Simulation summary

Compound  Symmetry  Case  Method  Remark  Result  experiment
Zn4MnSe5  Cm  -  r2SCAN and PBEsol+U  signs depend on the cell's orientation  piezoelectric strain coefficient (d11) 0.4 pC/N; piezoelectric strain coefficient (d12) 0.1 pC/N; piezoelectric strain coefficient (d13) -0.4 pC/N; piezoelectric strain coefficient (d15) 0.2 pC/N; piezoelectric strain coefficient (d24) -0.9 pC/N; piezoelectric strain coefficient (d26) -0.3 pC/N  -
Mg3Ni2In4  C2/m  -  DFT (r2SCAN)  metallic, and in good metals electrons carry most of the heat  bulk over shear modulus 2.61; longitudinal sound speed 3.65 km/s; transverse sound speed 1.84 km/s; mean sound speed 2.06 km/s; Debye temperature 226 K; minimum lattice thermal conductivity 0.55 W/(m K)  -
KLi3GeS4  P-1  -  DFT (r2SCAN)  -  formation energy -1.24 eV per atom  -
ZnIn2TeSe3 (001) surface  P1  a half layer of In termination above 2 Se and, on the other side, a half layer of In termination above Te  r2SCAN+rVV10  -  mean surface energy 0.73 J/m²; empty surface states below conduction bottom 0.33 eV; mean tensile surface stress averaged over directions 0.5 N/m  -
Ca2NiO4  I4/mmm  -  r2SCAN+U  metallic, and in good metals electrons carry most of the heat  bulk over shear modulus 1.81; longitudinal sound speed 7.49 km/s; transverse sound speed 4.23 km/s; mean sound speed 4.70 km/s; Debye temperature 621 K; minimum lattice thermal conductivity 1.7 W/(m K)  -
Mn2ZrF8  I-4  -  r2SCAN+U  -  formation energy -3.47 eV per atom  -
Zr2Ni3P3  Pnma  -  DFT (PBEsol)  -  superconducting gap 0.020 meV; London penetration depth 100 nm; coherence length 1700 nm; Sommerfeld coefficient with phonon enhancement 13 mJ/(K² mol of formula units); states of both spins at Fermi level 0.51 per eV per atom; plasma energy 2.3 eV  -
KMnAs2O7  P-1  -  r2SCAN+U shifted to the HSE06 gap  -  onset of direct absorption at 1 per μm 3.38 eV; calculated onset above band gap 0.28 eV; onset of direct absorption at 10 per μm 4.51 eV; direct absorption at 589 nm 0.00 per μm; efficiency of an ideal solar cell 0.5 μm thick by direct absorption 1.6 %  -
Ca2ZrTiSi2O10  P-1  -  DFT (r2SCAN)  -  vibrational free energy (50 K) 79 meV/atom; vibrational free energy (100 K) 78 meV/atom; vibrational free energy (200 K) 71 meV/atom; vibrational free energy (298 K) 57 meV/atom; vibrational free energy (600 K) -19 meV/atom; vibrational free energy (1000 K) -174 meV/atom  -
NbW2C3  P-6m2  S substitutional on C (S_{C}) (next to 6 W), 1 in 12  DFT (r2SCAN)  -  density of states within about 0.4 eV of the Fermi level 0.305 states/eV per atom  -
ZnInAlO4  Cmcm  -  DFT (r2SCAN)  -  calculated Kane energy of the transition across the least direct gap 0.00 eV  -
mohite (Cu2SnS3)  -  -  vdW-DF2  -  lattice constant a 6.932 Å; lattice constant b 12.009 Å; lattice constant c 6.965 Å; cell angle β 109.72 degrees  a = 6.653, b = 11.537, c = 6.665 Å (single crystal, single-crystal X-ray diffraction, on the paper's own axes)
Nb2CrIr  P4/mmm  -  DFT (PBEsol)  -  volume 15.1 Å³ per atom  -
C3H5CdNO2S  P212121  -  r2SCAN and r2SCAN+rVV10  -  highest polar longitudinal frequency 3510 cm-1  -
orthorhombic perovskite CaZrS3  -  hole-type charge carriers  r2SCAN with spin–orbit coupling  -  highest power factor over relaxation time (300 K) 9.3 ×10¹⁰ W/(m K² s); highest power factor over relaxation time (600 K) 24 ×10¹⁰ W/(m K² s); highest power factor over relaxation time (900 K) 37 ×10¹⁰ W/(m K² s)  -
1L-LaOBr/1L-ZrSe2  -  -  HSE06 with r2SCAN's spin-orbit shift  -  calculated lower sheet's gap 1.08 eV; calculated upper sheet's gap 5.54 eV  -
WPt12Ga3  P4/mmm  -  DFT (r2SCAN)  -  electrons per atom (filled shells, Ga 4p) 2.1; band centre from the Fermi level (filled shells, Ga 4p) -5.02 eV  -
amorphous Ga32Si28W20Zn20 oxide  -  -  r2SCAN+rVV10  a learned potential made the glass  density 4.63 g/cm³  -
Sr12Mn6O23  P-1  -  r2SCAN+U  -  elastic constant (C11) 239 GPa; elastic constant (C12) 74.7 GPa; elastic constant (C13) 70.8 GPa; elastic constant (C22) 224 GPa; elastic constant (C23) 81.5 GPa; elastic constant (C33) 219 GPa  -
Ag3PS4  I-42m  -  hybrid DFT (HSE06)  without LO-TO splitting  highest zone-center phonon frequency 512 cm⁻¹  -
Cu(O2)F  C2221  -  r2SCAN+rVV10  -  plasma frequency 1.12 eV; rms Fermi velocity 2.03 ×10⁵ m/s; resistivity times mean free path 83.2 ×10⁻¹⁶ Ω m²; lowest plasma frequency 1.01 eV; highest plasma frequency 1.21 eV; resistivity times mean free path along best axis 64.5 ×10⁻¹⁶ Ω m²  -
Ta2NbRu3  P4/mmm  -  DFT (r2SCAN)  -  volume 15.9 Å³ per atom  -
C10H14Cl4  P21  -  r2SCAN+rVV10  -  energy above hull 111 meV/atom; cohesive energy 4.29 eV/atom; density 1.57 g/cm³  -
Ni3Ga  Pm-3m  -  MACE-MPA-0 (machine-learned potential)  -  lowest optical phonon at the zone centre (negative if imaginary) 158.1 cm⁻¹  -